According to r2SCAN+SOC, PbSn2ZnS4 (Cm) (+1.5% biaxial strain in the (100) plane) has a cell volume per atom of 26.1 A^3/atom.

At the r2SCAN level, monoclinic Ba2Sb2O5 (No. 11) shows a cell volume per atom of 21.1 A^3/atom.

At the PET-OMAD-S (machine-learned potential) level, tetragonal TaNb2Mo2Rh (No. 107) (external pressure of 8 GPa) shows a cell volume per atom of 15.6 A^3/atom.

According to r2SCAN, NaCl-type chromium monocarbide ((110) plane strained biaxially by -1.6%) has a cell volume per atom of 8.7 A^3/atom.

According to r2SCAN+rVV10, triclinic Na2CuHgCl6 (No. 1) has a cell volume per atom of 23.7 A^3/atom.

According to r2SCAN, a random alloy of Mn0.75Zr0.25Pt3 (No. 221) has a cell volume per atom of 15.3 A^3/atom.

According to MACE-MPA-0 (machine-learned potential), MgFeC2O6 (R-3) has a cell volume per atom of 9.9 A^3/atom.

In experiments on Ni3S2 (R32), the volume is 13.60 Å³/atom (diffraction). According to revTPSS, rhombohedral trinickel disulfide has a cell volume per atom of 12.9 A^3/atom.

According to SevenNet-0 (machine-learned potential), rhombohedral Ge4Si3 (No. 160) has a cell volume per atom of 22.1 A^3/atom.

According to r2SCAN+rVV10, triclinic HgSeCl (No. 2) has a cell volume per atom of 26.9 A^3/atom.

According to r2SCAN, monoclinic Li12CuZn16Sb4S32 (No. 3) (NSP calculation) has a cell volume per atom of 20.3 A^3/atom.

In the lab, C14H30Cl2N4O8 (P1) at ambient pressure shows a volume of 8.63 Å³/atom (293 K, diffraction). According to PET-MAD-S 1.6+D3(BJ) (machine-learned potential), triclinic C14H30Cl2N4O8 (No. 1) (external pressure of 1 GPa) has a cell volume per atom of 7.8 A^3/atom.

According to r2SCAN, orthorhombic La3AuZn (No. 63) has a cell volume per atom of 29.2 A^3/atom.

At the r2SCAN+U level, orthorhombic Ga2VO4 (No. 74) shows a cell volume per atom of 10.4 A^3/atom.

At the r2SCAN level, rhombohedral Be2CdZn2S5 (No. 160) (external pressure of 16 GPa) shows a cell volume per atom of 15.9 A^3/atom.

At the PBEsol level, monoclinic YPtSiGe (No. 12) (periodic 2/2 multilayer) shows a cell volume per atom of 18.5 A^3/atom.

At the PET-MAD-S 1.6 (machine-learned potential) level, tetragonal ordered Mg0.5Zn0.5Cl2 (No. 82) shows a cell volume per atom of 27.7 A^3/atom.

According to r2SCAN+rVV10, monoclinic LiGdHg7Zn7Se8S8 (No. 8) has a cell volume per atom of 24.2 A^3/atom.

According to MACE-MPA-0 (machine-learned potential), trigonal Zr27O49 (No. 156) has a cell volume per atom of 12.0 A^3/atom.

According to r2SCAN, In2C (P2) has a cell volume per atom of 21.6 A^3/atom.

At the MACE-MPA-0 (machine-learned potential) level, monoclinic Ba4RhP (No. 12) ((001) plane strained biaxially by -1.6%) shows a cell volume per atom of 46.8 A^3/atom.

According to r2SCAN, ScMg3Rh3 (Cmmm) has a cell volume per atom of 17.4 A^3/atom.

At the r2SCAN level, orthorhombic Mn2CoB2 (No. 65) shows a cell volume per atom of 9.2 A^3/atom.

At the PET-OMAD-S (machine-learned potential) level, tetragonal ordered LiMg0.5Zn0.5As (No. 115) shows a cell volume per atom of 18.2 A^3/atom.

At the r2SCAN+rVV10 level, orthorhombic (NO2)BiF6 (No. 65) shows a cell volume per atom of 13.6 A^3/atom.

At the r2SCAN level, trigonal La6Al6Sn36Sb11 (No. 164) shows a cell volume per atom of 34.0 A^3/atom.

According to SG4, cubic V2MoRh (No. 225) has a cell volume per atom of 13.6 A^3/atom.

At the TM level, rhombohedral rubidium hexafluorobromate (No. 166) ((10-10) plane strained biaxially by +3%) shows a cell volume per atom of 16.4 A^3/atom.

According to r2SCAN+rVV10, rhombohedral ordered GeTe0.25Se0.75 (No. 160) has a cell volume per atom of 24.4 A^3/atom.

At the r2SCAN level, tetragonal Fe6GaCd (No. 123) shows a cell volume per atom of 12.9 A^3/atom.

According to BEEF-vdW, orthorhombic LaTi3 (No. 65) has a cell volume per atom of 20.5 A^3/atom.

According to PBEsol, Y2CoRu3P4 (C222) has a cell volume per atom of 14.8 A^3/atom.